Values from experiment

composition	unit cell volume (measured) [Å³]
ThSO (P4/nmm, 6 atoms per cell, 100 K, diffraction)	105.7
Rb3GePSe7 (P-1, Z = 2, 293 K, diffraction)	768.6
PbH4C4O6 (P212121, 60 atoms per cell, 296 K, diffraction)	589.3
RbNdS2 (α-NaFeO2 type, R-3m, hexagonal axes, Z = 3, X-ray diffraction)	347.9
CaPd2As2 (ThCr2Si2-type, collapsed tetragonal, I4/mmm, 10 atoms per cell, powder XRD)	185
C3H4O2N (P21/c, 40 atoms per cell, 296 K, diffraction)	403
Sc6Si7Ni16 (Fm-3m, 116 atoms per cell, powder X-ray diffraction)	1499
ErFeO3 (orthorhombic distorted perovskite, Pnma, Z = 4, Pbnm setting, diffraction)	222
AlAu2Mn (Cu2AlMn type (L21), Fm-3m, 16 atoms per cell)	257
YAl3B4O12 (R32, hexagonal axes, 60 atoms per cell, diffraction)	541.9
PbTiO3 (cubic, Pm-3m, 5 atoms per cell)	62.57
Cs2KAgF6 (Fm-3m, 40 atoms per cell, diffraction)	772.4
Sr(RuO3)2 (P-31m, 9 atoms per cell, 7.5 K, neutron powder diffraction)	122.6
Ru (hcp, P63/mmc, 2 atoms per cell)	27.02
K2LiCuF6 (cubic elpasolite, Fm-3m, 40 atoms per cell)	499.6
CO2 (dry ice, cubic, Pa-3, 12 atoms per cell, 150 K)	177.9
Mn2FeSi (F-43m, Z = 4, polycrystal, 295 K, X-ray diffraction)	182.5
La9Sb16Br3 (P63/m, 56 atoms per cell, 293 K, diffraction)	1688
NaNbO3 (P2221, Z = 8, diffraction)	475.6
Cd2H3C2SN3O5 (C2/c, Z = 8, 298 K, diffraction)	1476
CaBrF (P4/nmm, 6 atoms per cell)	121.4
K3Bi (P63/mmc, Z = 2, diffraction)	361.4
CsIOF4 (Pnma, 28 atoms per cell, diffraction)	579.8
RbIO4 (H0_4 type, I41/a, 24 atoms per cell)	448.4